First-principles data

Experimentally, Y2O3 (Ia-3) has a thermal conductivity of 14.8 W/(m K) (polycrystal, 99.99% dense, 295 K, laser flash) and a thermal conductivity of 12.8 W/(m K) (295 K). DFT-PBEsol predicts that hexagonal Y2O3 in P-3m1 has a min. optical phonon freq. at Γ (imag. as negative) of 140.1 cm^-1, a Tr(κ_L)/3 at 300 K of 5.932 W/m-K, a κ_lat ⊥ c at 300 K of 5.821 W/m-K and an average κ_L at 300 K (isotopically pure) of 5.934 W/m-K. PET-OMat-S+D3(BJ) (machine-learned potential) predicts that wurtzite ZnO (+2.25% (0001) biaxial strain, out-of-plane dimension fixed) has a total energy per atom referenced to zero strain of 10.95 meV per atom and a mean in-plane stress (negative in compression) of 6.237 GPa. r²SCAN+D3 predicts that rhombohedral SbI3 in R-3 has a DOS effective mass of electrons m_de of 4.378 m0, a minimum directional electron effective mass of 0.975 m0, an electron effective mass in the heaviest direction of 1.463 m0, an energy separation to the next conduction band at the CBM of 0.18 eV, a m*_DOS,h of 5.779 m0 and a hole effective mass in the lightest direction of 2.148 m0. r²SCAN+rVV10 predicts that Al4GaAs5 in Imm2 has a magnetic moment of 0.00 μB per atom. Experiment gives MoThB4 (Cmmm) a density of 9.05 g/cm³ (X-ray density, X-ray diffraction). DFT-PBE predicts that MoThB4 in Cmmm has a ρ_calc of 9.04 g/cc, a ΔE vs. competing phases of -22 meV per atom, a cohesive energy of 6.85 eV per atom and a N(E_F) of 0.49 per eV per atom. DFT-r2SCAN gives Ru2Sm in Fd-3m a ρ_calc of 10.77 g/cc, a ΔE vs. competing phases of 24 meV per atom and a N(E_F) of 0.90 per eV per atom. r²SCAN+rVV10 predicts that ScLuHo2S6 in R3 has a ρ_calc of 5.09 g/cc. DFT-PBEsol predicts that C14 HfAl2 in P63/mmc (remark: doubtful: the average over energy may be far from the value at the Fermi level itself, and can even change the other way) has a D(E) averaged from about 0.4 eV below to about 0.4 eV above E_F of 0.356 states/eV per atom. DFT-HSE06 predicts that matteuccite (NaHSO4·H2O) has a calculated E_gap of 7.57 eV. PET-OMAD-S (machine-learned potential) gives Al2ScYN4 in R-3m an elastic stiffness coefficient c44 of 117.2 GPa, a Poisson's ratio (Hill) of 0.245, a longitudinal sound speed in the polycrystalline material of 8.757 km/s, an aggregate shear-wave velocity V_S of 5.088 km/s and a Θ_D (elastic) of 768.3 K. phonons alone in r²SCAN, at 300 K predicts that Cu2ScLi2As2 in R-3m has an electron λ_mfp (300 K, r2SCAN) of 6.8 nm. DD-r²SCANH with spin-orbit coupling predicts that LiIrS2 in Fd-3m has a calculated E_gap of 2.25 eV. PBE+D3(BJ) predicts that Ga2TeSe in P3m1 (-0.8% uniaxial strain parallel to [11-20]) has a total energy per atom referenced to zero strain of 0.453 meV per atom and a uniaxial normal stress (compression negative) of -0.596 GPa. PET-MAD-S 1.6 (machine-learned potential) predicts that a 2D form of InSc3Bi2Sb2Te12 has a ΔE_mix vs. isostructural 2D BiIn2SbTe6 and 2D BiSc2SbTe6 of 1.576 meV per atom. DFT-r2SCAN gives BeTaB in Imma an E_form of -0.64 eV per atom. DFT-HSE06 gives MgZnGe2As4 in I-4 a calculated E_gap of 1.22 eV. DFT-PBE predicts that SnTc2U in Fm-3m has a maximum local moment m_max of 0.87 μB, a magnetic polarization J of 0.10 T, an abs((N_↑ − N_↓)/(N_↑ + N_↓)) at E_F of 62 % and an energy gain of the FM state over the most stable alternative spin configuration of 0.0 meV per magnetic atom. HSE06 with spin-orbit coupling gives Cu2SiSe3 in Cc a difference between the direct and fundamental band gaps (HSE06+SOC) of 0.00 eV and a SOC-induced band gap narrowing (HSE06) of 0.04 eV. DFT-PBE predicts that IrNi3 in R-3m has a calculated E_gap of 0.00 eV. PET-OMat-S (machine-learned potential) gives Cu3Ni in Cmmm (+2.4% isotropic strain within the (100) plane) an atomic volume of 11.8 A^3/atom. Measurements on PdK2P2 (Cmcm) find a density of 3.142 g/cm³ (K2PdAs2 type, X-ray). DFT-PBE gives PdK2P2 in Cmcm a ρ_calc of 2.90 g/cc, a ΔE vs. competing phases of -108 meV per atom and a cohesive energy of 3.03 eV per atom. DFT-HSE06 gives SrPb2(PF6)F5 in P1 a calculated E_gap of 6.21 eV. PBEsol+DMFT at 600 K with a fixed double counting gives VCoO3 in P-1 (double counting: fixed, kelvin: 600) a smaller of the magnetic-ion shares of the valence and conduction band edge states in DMFT, taken as 0 when no gap exists or a wide band sets it of 0.0 %. DFT-HSE06 gives InRb2AsCl6 in Fm-3m a calculated E_gap of 0.22 eV.